the Boltzmann equation for a metal (on r2SCAN's electron-phonon coupling, with PBEsol's spin-orbit correction) predicts that rhombohedral Hf₄C₃N (R3̄m, #166) (spin-orbit: if heavy) has a phonon-limited resistivity at 300 K in r2SCAN, with any correction for spin-orbit coupling of 13.52 μΩ cm, a phonon-limited resistivity at 300 K along the best direction of 11.33 μΩ cm, a ratio of the highest to the lowest resistivity by direction of 1.95, a mean free path of electrons at 300 K in r2SCAN, with any correction for spin-orbit coupling of 16.1 nm, a Drude lifetime of the electrons at 300 K in r2SCAN, with any correction for spin-orbit coupling of 16.6 fs and a resistivity at 300 K of a square wire 8 nm wide in r2SCAN, with any correction for spin-orbit coupling of 32.4 μΩ cm.
r2SCAN predicts that HgCdBe2Te4 (I-4) has a density of 6.20 g/cm³, an energy above competing phases of 21 meV/atom and a cohesive energy of 2.68 eV/atom.
r2SCAN+rVV10 with HSE06 band edges predicts that Mo-site Co (Co_Mo) in 2H-MoTe₂ (in the growth that favours it most) has a formation energy with Fermi level in mid gap of 1.79 eV.
PBEsol gives SrCaO2 (I41/amd) a formation energy of -2.90 eV per atom.
r2SCAN predicts that hexagonal Pt₃Zn₅Sn₂ (P6₃/mmc, #194) has a formation energy of -0.46 eV per atom.
r2SCAN predicts that orthorhombic TaNi₃ (Pmmn, #59) has a longest distance from Ta to its first shell of neighbours of 2.614 Å.
PBEsol gives hexagonal Sc₂InTe (P6₃/mmc, #194) (remark: without LO-TO splitting) a highest zone-center phonon of 243 cm⁻¹.
r2SCAN predicts that CaAu8Ga4 (I4/mmm) has a states at Fermi level with spin-orbit coupling of 0.32 per eV per atom.
AFQMC on cohesion (with the RPA's size correction) gives zincblende MgS a cohesive energy by AFQMC of 3.985 eV per atom and a share of the cohesive energy that comes from correlation of 27 %. As measured, MgS (Fm-3m) has a cohesive energy of 185 kcal/mol (six-coordinate structure).
r2SCAN predicts that Ti₂Pd₃ in contact with GaN(101̄0) has an interface energy of 0.64 J/m².
r2SCAN predicts that Hf2NiSb (P21/m) has a mean Bader charge (Hf) of 1.46 e, a mean Bader charge (Ni) of -1.56 e and a mean Bader charge (Sb) of -1.36 e.
r2SCAN+rVV10 gives YAG (Y₃Al₅O₁₂) a bulk modulus of 191 GPa. When Y3Al5O12 (Ia-3d) is measured, the bulk modulus is 185 GPa (single crystal, 295 K, from measured single-crystal elastic constants).
r2SCAN gives orthorhombic PtZn₂ (Pnma, #62) an interband ε2 (3 eV) of 8.0 and an interband ε2 (5 eV) of 8.3.
v2-sregTM predicts that tetragonal La₂Rh₄CoNiB₂ (I4/mmm, #139) has a density of states within about 0.2 eV of the Fermi level of 0.312 states/eV per atom, a spin polarisation near the Fermi level of -71.01 % and a largest spin moment on one atom of 0.837 μB.
r2SCAN+rVV10 with HSE06 band edges gives tetragonal PbClF(001) with a TiSi₂(010) [Cmcm] overlayer (remark: this method failed a lab check: a barrier's change between two metals on one substrate) a hole barrier of 3.65 eV.
r2SCAN+rVV10 gives hexagonal La₂PtAs₂ (P6₃/mmc, #194) a states at Fermi level with spin-orbit coupling of 0.12 per eV per atom.